Iridium (Ir) has an electron affinity of 1.56 eV.

Platinum (Pt) has an electron affinity of 2.13 eV.

For gold (Au), the electron affinity is 2.31 eV.

What is the electron affinity of mercury (Hg)? It is zero or negative, since the atom doesn't bind an extra electron.